Computed values

Within r²SCAN+rVV10, harmonic, H2O (space group Pca21) is found to have an upper-to-lower edge frequency ratio of the lowest phonon band gap (r2SCAN, 1 if no gap) of 1.7, a r2SCAN ZPE of 237.4 meV/atom and a r2SCAN vibrational entropy at 298 K of 31.5 J/(mol K).
SrCdBiH (space group R-3m, rhombohedral) (element: Sr) was studied in PBEsol, harmonic, where its edge ratio ν_high/ν_low of the lowest-frequency vibrational band gap calculated with PBEsol (1 if no gap opens) equals 3.03, its zero-point vibrational energy calculated with PBEsol equals 49.6 meV/atom, its vibrational contribution to the entropy at T = 298 K from DFT-PBEsol equals 154.8 J/(mol K), its average Sr vibrational frequency (PBEsol) equals 86 1/cm, its mean force constant of Sr (PBEsol) equals 44 N/m and its PBEsol rms displacement of Sr along one axis at 0 K equals 0.0523 angstrom.
Within r²SCAN, harmonic, at constant volume, Th3Ni3Sb4 (space group I-43d, cubic) (element: Sb) is found to have a harmonic heat capacity CV at 298 K (r2SCAN) of 241 J/(mol K).
Er3Sc (space group Pm-3m, cubic) was studied in PBEsol, quasi-harmonic to first order, at constant pressure, with the electrons' part, if any, where its PBEsol specific heat at constant pressure at 300 K equals 102.8 J/(mol K).
TiOS (space group P213) was studied in PET-OMAD-S (machine-learned potential), where its softest optical mode frequency at q = 0 (negative if unstable) equals 162.2 1/cm, its mean coefficient of linear thermal expansion at T = 300 K equals 7.349 10⁻⁶/K, its macroscopic Grüneisen parameter at 300 K equals 1.270, its heat capacity Cp at 300 K equals 61.68 J/(mol K) and its third-law entropy at 298.15 K equals 58.98 J/(mol K).
Within PBEsol, harmonic, KNa2Bi (space group Fm-3m) (element: K) is found to have an edge ratio ν_high/ν_low of the lowest-frequency vibrational band gap calculated with PBEsol (1 if no gap opens) of 1.09, a zero-point vibrational energy calculated with PBEsol of 18.5 meV/atom, a vibrational contribution to the entropy at T = 298 K from DFT-PBEsol of 185.6 J/(mol K), a harmonic lattice specific heat at 298 K computed with the PBEsol functional of 97.6 J/(mol K), an average K vibrational frequency (PBEsol) of 94 1/cm and a PBEsol rms displacement of K along one axis at 298 K of 0.195 angstrom.
Within PBEsol, D022 TaAl3 (space group I4/mmm) is found to have a third-law entropy at 298.15 K of 96.16 J/(mol K).
Within PBEsol, LaAgSb2 (space group P4/nmm, tetragonal) is found to have a softest optical mode frequency at q = 0 (negative if unstable) of 54.46 1/cm, a mean coefficient of linear thermal expansion at T = 300 K of 13.66 10⁻⁶/K, a macroscopic Grüneisen parameter at 300 K of 1.766, a heat capacity Cp at 300 K of 100.40 J/(mol K) and a third-law entropy at 298.15 K of 176.52 J/(mol K). In experiments on it, the linear thermal expansion coefficient is 15 10⁻⁶/K (single crystal, 300 K, capacitive dilatometry of Bud'ko et al.).
rock-salt CaS was studied in PBE, where its mean coefficient of linear thermal expansion at T = 300 K equals 14.53 10⁻⁶/K, its macroscopic Grüneisen parameter at 300 K equals 1.510, its heat capacity Cp at 300 K equals 47.20 J/(mol K) and its third-law entropy at 298.15 K equals 57.68 J/(mol K). Experiment gives it a linear thermal expansion coefficient of 14.8 10⁻⁶/K (cubic, 273 to 1123 K), a heat capacity of 47.4 J/(mol K) (single crystal, 298 K) and a standard entropy of 57 J/(mol K) (single crystal).
GeSi7 (space group P3m1, trigonal) was studied in PBEsol, where its softest optical mode frequency at q = 0 (negative if unstable) equals 71.97 1/cm, its mean coefficient of linear thermal expansion at T = 300 K equals 2.422 10⁻⁶/K, its CTE perpendicular to c at 300 K equals 2.261 10⁻⁶/K, its αc at 300 K equals 2.743 10⁻⁶/K, its macroscopic Grüneisen parameter at 300 K equals 0.395 and its heat capacity Cp at 300 K equals 163.28 J/(mol K).
Within PBEsol, B1 LiF is found to have a mean coefficient of linear thermal expansion at T = 300 K of 30.96 10⁻⁶/K, a macroscopic Grüneisen parameter at 300 K of 1.658, a heat capacity Cp at 300 K of 42.14 J/(mol K) and a third-law entropy at 298.15 K of 34.98 J/(mol K). Measurements on it find a linear thermal expansion coefficient of 34.4 10⁻⁶/K (cubic), a Grüneisen parameter of 1.58 (283 K), a heat capacity of 41.6 J/(mol K) (298 K) and a standard entropy of 35.9 J/(mol K) (cubic, 298 K).
Within a learned potential, harmonic, on a structure that the potential relaxed and DFT didn't, RbNaCdTe2 (space group I-4m2, tetragonal) (element: Rb) is found to have a first phononic band gap edge ratio from a machine-learned interatomic potential (upper/lower, 1 when there is no gap) of 1.54, a ZPE (MLIP) of 18.9 meV/atom, a S_vib (298 K, MLIP) of 238.5 J/(mol K), a Rb phonon band center (MLIP) of 52 1/cm and a √⟨u²⟩ per Cartesian direction for Rb at T = 298 K (machine-learned force field) of 0.195 angstrom.